Calculated properties

Na2Cd2PSb (Cm) was studied in PBEsol, where its lattice constant a equals 8.107 Å, its lattice constant b equals 4.703 Å, its lattice constant c equals 8.094 Å, its density equals 4.835 g/cm³, its mean distance to the nearest neighbour equals 2.780 Å and its mean distance from Sb to its 8 nearest neighbours equals 2.940 Å. A substitutional Mn impurity at the Mg site in magnesium aluminate (I41/amd, No. 141) (site fraction 1/4) was studied in DSH, where its theoretical widest gap near the Fermi level equals 7.432 eV, its theoretical gap between filled and empty levels equals 7.432 eV, its net spin moment of the cell equals 5 μB and its largest spin moment on one atom equals 4.622 μB. NiCo (C2, No. 5) was studied in r2SCAN (remark: metallic, and in good metals electrons carry most of the heat), where its bulk over shear modulus equals 2.46, its longitudinal sound speed equals 6.10 km/s, its transverse sound speed equals 3.13 km/s, its mean sound speed equals 3.51 km/s, its Debye temperature equals 476 K and its minimum lattice thermal conductivity equals 1.4 W/(m K). ZnScAl2 (F-43m, No. 216) was studied in PBEsol, where its lowest optical phonon at the zone centre (negative if imaginary) equals 155.7 cm⁻¹. Within r2SCAN, ZnIr (P-6m2, No. 187) is found to have a mean Bader basin volume (Ir) of 17.0 Å³ and a mean Bader basin volume (Zn) of 10.6 Å³. CrRb3Cl7 (P4/mbm, No. 127) was studied in HSE06, where its theoretical least direct gap equals 0.79 eV. Within SevenNet-l3i5 (machine-learned potential), Sn4Rh4Ca3Sr (I4mm, No. 107) is found to have a highest zone-centre vibration of the computed cell of 180.3 cm⁻¹ and an energy of mixing from SrRhSn and CaRhSn in the P4/nmm structure of 4.834 meV/atom. Within r2SCAN, Pt2MoTa (I4/mmm, No. 139) is found to have an interband ε2 (0.5 eV) of 29, an interband ε2 (0.75 eV) of 32, an interband ε2 (1 eV) of 39, an interband ε2 (1.25 eV) of 54, an interband ε2 (1.5 eV) of 44 and an interband ε2 (2 eV) of 34. Within r2SCAN with HSE06 band edges, Ag vacancy in AgAsTeO6 (P-31c) (in equilibrium with the phases into which the crystal would decompose) (remark: further charges may be stable) is found to have a formation energy with Fermi level at valence band top (charge -1) of 2.12 eV. The (010) surface of TbVB4 (Pbam) (ending in 2 B over Tb) was studied in r2SCAN, where its tensile surface stress averaged over directions equals -0.4 N/m. SnZn2SiN4 (I-4, No. 82) was studied in r2SCAN, where its elastic constant (C11) equals 254 GPa, its elastic constant (C12) equals 136 GPa, its elastic constant (C13) equals 147 GPa, its elastic constant (C33) equals 257 GPa, its elastic constant (C44) equals 132 GPa and its elastic constant (C66) equals 124 GPa. HfPdSr2O6 (P21/c, No. 14) was studied in r2SCAN, where its elastic constant (C44) equals 75.0 GPa, its elastic constant (C55) equals 77.0 GPa, its elastic constant (C66) equals 101 GPa, its elastic constant (C15) equals -5.5 GPa, its elastic constant (C25) equals -3.4 GPa and its elastic constant (C35) equals 8.7 GPa. Within r2SCAN+rVV10, C20H18CdN2O10 (P-1, No. 2) is found to have an electron mass within layers of 7.1 m_e, an electron density of states mass of 4.9 m_e, an effective density of conduction states at 300 K of 2.7e+20 per cm³, a distance to the next conduction band of 0.29 eV, a hole mass of 4.4 m_e and a hole mass within layers of 3.0 m_e. Within optPBE-vdW, Ni2Ti3Si4 (C2/m, No. 12) is found to have a density of states within about 0.4 eV of the Fermi level of 0.536 states/eV per atom. Within r2SCAN, CuY7S5 (Cmcm, No. 63) is found to have a volume of 22.5 Å³ per atom. Within r2SCAN+U, Co3AlO6 (C2/m) is found to have a states at the Fermi level per eV per atom of its element (Co 3d) of 0.20, a states at the Fermi level per eV per atom of its element (Al 3p) of 0.004 and a states at the Fermi level per eV per atom of its element (O 2p) of 0.10. distrontium cuprate (Immm, No. 71) was studied in r2SCAN+U, with HSE06's ε∞, where its highest vibration at Γ, with the longitudinal shift equals 616 cm⁻¹ and its static birefringence equals 0.37. Within r2SCAN, GaPdO2 (P63/mmc, No. 194) is found to have an elastic constant (C11) of 289 GPa, an elastic constant (C12) of 114 GPa, an elastic constant (C13) of 98.2 GPa, an elastic constant (C33) of 578 GPa and an elastic constant (C44) of 44.2 GPa. Tl2AgRuCl6 (C2/m) was studied in r2SCAN+rVV10, where its net magnetic moment equals 0.00 μB per atom. A Li vacancy defect in lithium ditungstate (P-1, No. 2) (crystallographic site 2i, (x, y, z) = (0.31, 0.24, 0.4)) was studied in r2SCAN with HSE06 band edges, where its transition level above valence band (0/-1) equals 1.38 eV and its transition level below conduction band (0/-1) equals 3.73 eV. ZrSc (Pmmn, No. 59) was studied in r2SCAN, where its absorption of a small sphere in water (400 to 700 nm) equals 14 μm²/μm³ and its absorption of a small sphere in water (700 to 1350 nm) equals 5.3 μm²/μm³. GaCuY2Ge2 (Pmm2, No. 25) was studied in r2SCAN, where its states at the Fermi level equals 0.38 per eV per atom. The (001) surface of BiAs2P7 (P21/c, No. 14) was studied in r2SCAN, where its surface energy equals 0.06 J/m². Ti4ScN5 (R-3m, No. 166) was studied in r2SCAN, where its net magnetic moment equals 0.00 μB per atom. AlGaTe2 (Pnma, No. 62) was studied in r2SCAN+rVV10, where its elastic constant (C11) equals 56.7 GPa, its elastic constant (C12) equals 15.1 GPa, its elastic constant (C13) equals 8.2 GPa, its elastic constant (C22) equals 71.3 GPa, its elastic constant (C23) equals 22.9 GPa and its elastic constant (C33) equals 44.9 GPa. Within DD-r2SCANH, cubic calcium fluoride (+1.12% shear, axes [110] and [001]) is found to have a theoretical smallest direct gap of 13.03 eV. Measurements on unstrained CaF2 (Fm-3m) find a smallest direct gap of 12.1 eV (far-UV reflectance). Zn2Ca2Si3 (Cmcm, No. 63) was studied in r2SCAN, where its shear modulus equals 44.4 GPa, its Young's modulus equals 110 GPa, its Poisson ratio equals 0.24, its density equals 3.67 g/cm³, its hydrostatic bulk modulus equals 68.9 GPa and its universal anisotropy index equals 0.39. SbP5 (Cm, No. 8) (-1.5% isotropic strain within the (001) plane) was studied in rev-vdW-DF2, where its volume equals 19.7 Å³ per atom. Mo2Rh6Pt (Fmmm) was studied in r2SCAN, where its mean Bader basin volume (Mo) equals 12.4 Å³, its mean Bader basin volume (Rh) equals 14.5 Å³ and its mean Bader basin volume (Pt) equals 16.1 Å³. AlCrPt2 (P4/mmm, No. 123) was studied in r2SCAN, where its interband ε2 (3 eV) equals 15 and its interband ε2 (5 eV) equals 7.8. Within r2SCAN+rVV10, cubic NdB6(111) deposited on tetragonal Cu2ZnGeSe4(103) (remark: this method failed a lab check: work of separation) is found to have a work of separation of 0.90 J/m². Sn2CdCaAs4 (I-4, No. 82) was studied in r2SCAN+rVV10, where its shear modulus equals 13 GPa and its Young's modulus equals 36 GPa.